Simulation summary

crystal & space group & case & method & remark & result & observed \\
\hline
orthorhombic AsSc₅Se₄ & No. 71 & - & r2SCAN & - & elastic constant C11 148 GPa; elastic constant C12 30.2 GPa; elastic constant C13 83.3 GPa; elastic constant C22 212 GPa; elastic constant C23 30.0 GPa; elastic constant C33 146 GPa & - \\
SrCuCr2O8 & P-1 & - & r²SCAN+U & - & EFG Vzz (Sr) -2.55 ×10²¹ V/m²; Sr-site field-gradient asymmetry parameter 0.41; abs(CQ) for Sr 18.8 MHz; highest Sr NQR frequency 3.09 MHz; EFG Vzz (Cu) -20.0 ×10²¹ V/m²; Cu-site field-gradient asymmetry parameter 0.06 & - \\
TlIn2F7 & C2/m & - & r²SCAN+rVV10 & - & E_form -2.7 eV/atom & - \\
HgCdSnSe4 & I-4 & - & r2SCAN & - & r2SCAN band gap without spin-orbit coupling 0.85 eV & - \\
Sr2Sb2O7 & Imma & - & HSE06 & - & computed smallest direct gap 3.63 eV & - \\
CuAu-ordered GaAlAs2 & P-4m2 & - & r2SCAN & - & electronic dielectric constant 9.73; ε_ion 2.01; optical index n 3.12; birefringence Δn 0.002; reflectance R (hν < Eg) 0.265; electronic polarizability 16.2 Å³ per formula unit & - \\
Sc5SbSe4 & R-3m & - & r2SCAN & - & atomic volume 21 Å3/atom & - \\
tetragonal Ga₂GeSr₅ & No. 140 & - & r2SCAN & - & G-modulus 15.2 GPa; modulus of elasticity in tension 38.7 GPa; Poisson's ratio 0.27; density 3.96 g/cm3; bulk modulus B 28.2 GPa; AU 0.85 & - \\
tetragonal Ca₄Ga₂N(101) surface & No. 141 & 9.3 Å thick & HSE06 & - & work function φ 2.3 eV & - \\
monoclinic As₃W₂ & No. 12 & neutral W-site vacancy, Wyckoff position 4i (0.25, 0, 0.13), W-rich limit & r2SCAN & - & defect formation energy (no ionic relaxation) 2.06 eV; total magnetic moment change ΔM 0.0 μB & - \\
monoclinic OTi₅(311) surface & No. 15 & - & r2SCAN & - & work function φ 3.9 eV & - \\
orthorhombic AgCu₅Zn₆ & No. 65 & - & r2SCAN & - & imaginary dielectric function ε2 (interband only) at 0.5 eV 25; imaginary dielectric function ε2 (interband only) at 0.75 eV 5.6; imaginary dielectric function ε2 (interband only) at 1 eV 2.2; imaginary dielectric function ε2 (interband only) at 1.25 eV 1.1; imaginary dielectric function ε2 (interband only) at 1.5 eV 0.60; imaginary dielectric function ε2 (interband only) at 2 eV 2.7 & - \\
monoclinic Bi₂O₅Rb₄ & No. 8 & - & r2SCAN & - & atomic volume 25 Å3/atom & - \\
amorphous Si88H12 at 2.099 g/cm³ & - & - & r²SCAN+rVV10 & a learned potential made the glass; this method failed its lab check; its conductivities tend to be low & Allen–Feldman (AF) thermal conductivity at room temperature 0.645 W/(m K); 300 K thermal diffusivity 0.402 mm²/s & - \\
Sr2CuSi2O7 & P-421m & neutral Si vacancy, Si-rich & r2SCAN & - & E_form 11.7 eV & - \\
monoclinic La₂SiZn₂ & No. 12 & - & r2SCAN & - & abs. cross section per particle volume (small sphere in water, 400–700 nm) 18 μm²/μm³; abs. cross section per particle volume (small sphere in water, 700–1350 nm) 6.6 μm²/μm³ & - \\
tetragonal FeIr₉Ta₂ & No. 123 & - & r2SCAN & - & atomic volume 15 Å3/atom & - \\
tetragonal Ba₂CuGe₂O₇ & No. 113 & - & r²SCAN and HSE06 & - & ε(0) 10 & static permittivity 9.43 (polycrystal, 97% dense, Hakki-Coleman resonator) \\
hexagonal Al₃CNb₅(10-10) surface & No. 193 & slab: large & r2SCAN & - & r²SCAN ΔE_ads(F) -1.728 eV & - \\
Ba3Cu2Zn2As4 & P-3m1 & - & r²SCAN+rVV10 & - & intraband plasma frequency 0.35 eV; root-mean-square Fermi velocity 2.39 ×10⁵ m/s; lowest free-carrier plasma energy 0.15 eV; maximum plasma frequency 0.42 eV; ρ × λ (best axis) 801 ×10⁻¹⁶ Ω m² & - \\
monoclinic BiBr₆Sc & No. 5 & - & r²SCAN+rVV10 & - & hole band mass in a direction inclined at 7° to [100] 1.1 m₀; mh* (∥ b) 2.1 m₀; effective mass of holes at 7° to the ab-plane normal 2.5 m₀ & - \\
tetragonal HgPd₅Se & No. 123 & - & HSE06 & - & computed energy gap 0.0 eV & - \\
orthorhombic Ge₄Mn₄Sc₃ & No. 71 & - & r2SCAN & - & ⟨q_Bader⟩(Sc) 1.54 e; ⟨q_Bader⟩(Mn) 0.26 e; ⟨q_Bader⟩(Ge) -1.41 e & - \\
orthorhombic Ca₃MgO₄ & No. 65 & under uniaxial strain of -0.8% in the [001] direction & r2SCAN & - & ε(0) 17 & Ca3MgO4 (alloy, Fm-3m): static permittivity 10 (film, 15 nm, capacitance-voltage) \\